Calculated properties

We ran r2SCAN+D3(BJ) on TaNbGaB (Cm) and found that its formation energy per atom is -0.5 eV per atom.
When B5N3AsP (Amm2) is calculated with PET-OMAD-S (machine-learned potential) (remark: doubtful: the cell and its end members may not have kept one structure), the ΔE_mix vs. Cm B5N3P2 and Cm B5N3As2 is 17.43 meV atom⁻¹.
When InAlO3 (10-12) (P63/mmc) (a half layer of O termination above AlO) is calculated with DFT (r2SCAN), the energy of occupied surface states above the valence band maximum is 1.44 eV, the unoccupied surface-state depth (E_c − E_ss) is 0.20 eV and the direction-averaged surface stress (tensile positive) is 1.0 N/m.
We ran r2SCAN+rVV10 on RbCe2Se6 (Immm) and found that its cell volume per atom is 29 A^3/atom.
When the 193Ir Mössbauer spectrum of PdCrIrO6 (P-31c) is calculated with DFT (r2SCAN), the Ir isomer shift relative to Ir metal is -0.12 mm/s.
When La3Ge2 (P4/mbm) is calculated with DFT (r2SCAN), the magnetic Curie temperature is 54 K, the molecular-field ordering temperature is 71 K, the paramagnetic Curie–Weiss temperature is 69 K and the bandwidth of spin-wave excitations is 253 meV.
When Ba6N2Te3 (R-3c) is calculated with r2SCAN+rVV10, the formation energy per atom is -1.5 eV per atom.
As measured, Sr3GaSb3 (monoclinic, P21/c) has a density of 4.92 g/cm³ (from X-ray cell). We ran r2SCAN+rVV10 on Sr3GaSb3 (Cmce) and found that its distance to the convex hull is 5 meV atom⁻¹, its crystal binding energy relative to isolated atoms is 3.52 eV per atom, its volumetric mass density is 4.90 g/cm^3 and its DFT+SOC formation energy is -1.061 eV per atom.
We ran r2SCAN+rVV10 on the (010) surface of C2H7GdO8S (P-1) (ending in H (out of HO) over C (out of CH2O), H2O (out of CH2O), H, C, O (out of HO) and H, from the bulk band edges) and found that its surface electron affinity is 2.3 eV.
When Na3Pu3VS8 (R-3m) is calculated with DFT (r2SCAN), the average Bader volume per Na atom is 9.4 Å^3, the average Bader volume per Pu atom is 19.9 Å^3, the average Bader volume per V atom is 10.3 Å^3 and the average Bader volume per S atom is 31.9 Å^3.
We ran DFT (r2SCAN) on BaMgAg4In2 (R-3m) and found that its V_zz at the Ba nucleus is -3.05 ×10²¹ V/m², its barium electric field gradient (EFG) asymmetry parameter is 0.00, its modulus of the barium nuclear quadrupole coupling e²Qq/h is 17.4 MHz, its frequency of the uppermost Ba NQR line is 8.70 MHz, its V_zz at the Mg nucleus is 0.31 ×10²¹ V/m² and its magnesium electric field gradient (EFG) asymmetry parameter is 0.00.
We ran DFT (r2SCAN) on CaFeRh (Imma) and found that its d_NN(Fe–Fe) is 2.58 Å, its distance between the nearest iron and rhodium atoms is 2.63 Å and its distance between the nearest calcium and iron atoms is 3.02 Å.
When Mn2Pd6B (Fm-3m) is calculated with DFT (r2SCAN), the volumetric mass density is 9.78 g/cm^3, the energy relative to competing phases is -57 meV atom⁻¹, the crystal binding energy relative to isolated atoms is 4.58 eV per atom and the DOS at E_F is 0.18 per eV per atom.
When Ni3In (Pm-3m) is calculated with DFT (r2SCAN), the magnetization M is 0.2 μ_B/atom.
We ran DFT (r2SCAN) on Ta4ZnC2As (P-6m2) and found that its distance between the nearest tantalum and carbon atoms is 2.18 Å, its distance between the nearest tantalum and arsenic atoms is 2.63 Å and its distance between the nearest tantalum and zinc atoms is 2.83 Å.
We ran DFT-PBEsol on TiNbVBi (I4/mmm) ((100)-plane biaxial strain: +1%, cell clamped out of plane) (remark: without LO-TO splitting) and found that its top zone-centre optical mode is 244 cm-1.
When Zr3NbMg2C2 (P-3m1) (P3m1 ordering, 0% unlike pairs) is calculated with OFR2 (remark: doubtful: it includes the strain energy of another functional's geometry), the energy relative to the P3m1 ordering with 17% unlike pairs is 0.656 meV atom⁻¹.
When Nb2Ni3B2 (Cmmm) is calculated with DFT (r2SCAN), the average Bader volume per Nb atom is 11.8 Å^3, the average Bader volume per Ni atom is 12.2 Å^3 and the average Bader volume per B atom is 8.6 Å^3.
When Fe14IrGa (Cmmm) is calculated with DFT (r2SCAN), the magnetization M is 2.4 μ_B/atom.
When BaSnNbN3 (P21/c) is calculated with DFT (r2SCAN), the volumetric mass density is 5.53 g/cm^3, the energy relative to competing phases is 19 meV atom⁻¹ and the crystal binding energy relative to isolated atoms is 5.22 eV per atom.
When ScCmO4 (P4/mmm) is calculated with DFT (r2SCAN), the Sc 3d partial density of states at the Fermi level per eV per Sc atom is 0.045, the Cm 6d partial density of states at the Fermi level per eV per Cm atom is 0.022, the Cm 5f partial density of states at the Fermi level per eV per Cm atom is 0.50 and the O 2p partial density of states at the Fermi level per eV per O atom is 0.31.
We ran r2SCAN+rVV10 on Cu2O(SeO3)2 (Pba2) and found that its distance to the convex hull is 111 meV atom⁻¹, its crystal binding energy relative to isolated atoms is 3.72 eV per atom and its volumetric mass density is 4.93 g/cm^3.
Experimentally, Ca3(PO4)2 (R-3m) has a volume of 11.42 Å³/atom (diffraction). When Ca3(PO4)2 (R-3m) (no spin) is calculated with DFT (r2SCAN), the cell volume per atom is 11 A^3/atom.
When PdPtH6 (R-3) ((10-10) biaxial strain, ε = -0.8%) is calculated with TM, the density of electronic states g(E) within roughly 0.2 eV on either side of the Fermi level is 0.148 states/eV per atom, the strain energy per atom is 0.171 meV atom⁻¹ and the avg. in-plane stress (+ = tension) is -0.491 GPa.